rhombohedral PdBrF (space group R-3m)
functional: r2SCAN+rVV10
hull distance: 64 meV per atom
cohesive energy of the solid: 3.12 eV atom⁻¹
theoretical density: 5.34 g/cm^3

monazite-type SrSeO4
functional: DFT (r2SCAN)
one-dimensional rms displacement of Sr atoms at 298 K: 0.095 Å
one-dimensional rms displacement of Se atoms at 298 K: 0.084 Å
one-dimensional rms displacement of O atoms at 298 K: 0.121 Å

phi-In2Ag (space group I4/mcm), +1.5% uniaxial strain along [110]
functional: MACE-MPA-0 (machine-learned potential)
average volume per atom: 23.4 Å^3/atom
measured: unstrained In2Ag (I4/mcm): volume 22.17 Å³/atom (diffraction)

PdCu6Au5 (space group Immm)
functional: DFT (r2SCAN)
stiffness matrix element C44: 67.1 GPa
stiffness matrix element C55: 61.2 GPa
stiffness matrix element C66: 68.0 GPa

rhombohedral KAsP2O8 (space group R-3)
functional: DFT (r2SCAN)
number of electrons in occupied 3p states per K atom: 6.0
VBM-referenced center of mass of the occupied K 3p partial DOS: -10.38 eV
number of electrons in occupied 4s states per As atom: 0.6
VBM-referenced center of mass of the occupied As 4s partial DOS: -11.60 eV
number of electrons in occupied 4p states per As atom: 1.2
VBM-referenced center of mass of the occupied As 4p partial DOS: -7.85 eV

trigonal Pt2Sn3S8Se2 (space group P3m1), P_{S} (site 5 of 8), 1 in 24
functional: optB88-vdW
calculated highest occupied to lowest unoccupied eigenvalue gap: 0.000 eV

tetragonal CuPt2Rh (space group I4/mmm)
functional: DFT (r2SCAN)
partial DOS of Rh 4d states at EF per eV and Rh atom: 1.74
partial DOS of Pt 5d states at EF per eV and Pt atom: 0.93
partial DOS of Cu 3d states at EF per eV and Cu atom: 0.24

orthorhombic Sn4GaMg3 (space group Pmmm)
functional: DFT-PBEsol
lowest ω_opt(Γ) (< 0 if imaginary): 40.03 cm-1